1. Ta2VWC2 (P3m1): DFT-PBEsol lowest optical phonon frequency at Γ (imaginary shown as negative) 74.30 cm^-1
2. Ga17In19N36:Zn (thickness 1000 nm, background doping 1e17 cm⁻³): VASP (HSE06 on PBE+U geometries) log10 of the Shockley–Read–Hall lifetime -5.81 s, solar-to-electric conversion efficiency 24.3 %
3. AgH2Pd2 (No. 156): DFT-r2SCAN enthalpy of formation -0.1 eV/atom
4. Ba2Mn2OSb2 (No. 194): r2SCAN+rVV10 enthalpy of formation -1.4 eV/atom
5. PbHgF4 (R-3m): DFT-r2SCAN ρ 8.54 g/cm3, energy relative to competing phases 2 meV/atom, cohesion energy 3.22 eV/atom
6. Ni3Pt3GeSi2 (P-62m): DFT-r2SCAN magnetic moment 0.0 μB/atom
7. As2LiNaTe4 (No. 166): r2SCAN+rVV10 atomic volume 27 Å^3/atom
8. O4PtRh (No. 10): DFT-r2SCAN enthalpy of formation -0.8 eV/atom
9. hexagonal Ge2Sb2Te5 (P-3m1): r2SCAN+D4 ρ 6.31 g/cm3; vs experiment: density = 6.35 g/cm³ (trigonal, single crystal, X-ray density)
10. In4NiPa2Te2 (No. 139): DFT-r2SCAN highest magnetic moment on any atom 1.01 μB, spontaneous magnetization 0.00 T, unsigned degree of spin polarisation at EF 0.0 %, magnetic energy difference ΔE = E_other − EFM (lowest-energy other order) -29 meV per magnetic atom
11. BrClO2Sb2, ultrathin sheet, uniaxially strained in-plane by +4.8%, normal to a shortest lattice vector: PET-OMat-S+D3(BJ) (machine-learned potential) elastic strain energy 4.722 meV/atom, in-plane uniaxial stress (+ tensile, − compressive) 1.143 N/m
12. Al5GaN6 (No. 157), neutral vacant nitrogen site (VN) (site 3 of 3), calculated in a cell of 36 atoms: DFT (LDA) total spin magnetic moment of the cell 0.999 μB, maximum local spin moment 0.322 μB
13. B2BaBe2O7Sr (No. 149): r2SCAN+rVV10 ρ 4.15 g/cm3, cohesion energy 6.48 eV/atom
14. CuHgPS4 (I-4): DFT-HSE06 calculated energy band gap 2.4 eV
15. Pt/Ni/Ru(0001) at 150 °C: our DFT code (PBE) lowest ΔE for place exchange with the second layer 0.33 eV, Ead of CO -1.28 eV, C–O stretching wavenumber of CO adsorbed at a top site 2068 cm^-1
16. AsAuCoCs (No. 129): DFT-r2SCAN highest magnetic moment on any atom 0.81 μB, spontaneous magnetization 0.00 T, unsigned degree of spin polarisation at EF 0.0 %, magnetic energy difference ΔE = E_other − EFM (lowest-energy other order) -19 meV per magnetic atom
17. ZrZnGe (I4/mmm): DFT-r2SCAN atomic volume 17 Å^3/atom
18. BrCaCl (No. 31): DFT-PBE enthalpy of formation -2.2 eV/atom
19. AgF2OTl (No. 63): DFT-r2SCAN ρ 8.52 g/cm3, cohesion energy 3.17 eV/atom
20. B4MoV (No. 166): DFT-r2SCAN ρ 6.24 g/cm3, energy relative to competing phases 2 meV/atom, cohesion energy 6.45 eV/atom, electronic DOS g(EF) 0.34 per eV per atom
21. AuIn2 (No. 225), (111) surface plane, film thickness 3.8 Å: DFT-PBEsol average nearest-neighbor distance ⟨dNN⟩ 2.782 Å, film thickness t from the outermost nuclear positions 1.571 Å, closest atom–atom distance 2.782 Å
22. CuLaSi (No. 194): DFT (LDA) atomic volume 20 Å^3/atom; vs experiment: volume = 21.41 Å³/atom (diffraction)
23. Br5Te8Y7 (No. 8): r2SCAN+rVV10 ρ 4.51 g/cm3, energy relative to competing phases 66 meV/atom, cohesion energy 4.66 eV/atom
24. W5SiB2 (I4/mcm): DFT-r2SCAN integrated solar absorptance A_sol of an optically flat surface 31 %, LSPR quality factor −ε′/ε″ (λ = 633 nm) 0.68, reflectance R at λ = 633 nm 69 %, absolute reflectance anisotropy between polarizations at 633 nm 1 points, second-highest principal plasma energy divided by the highest 0.97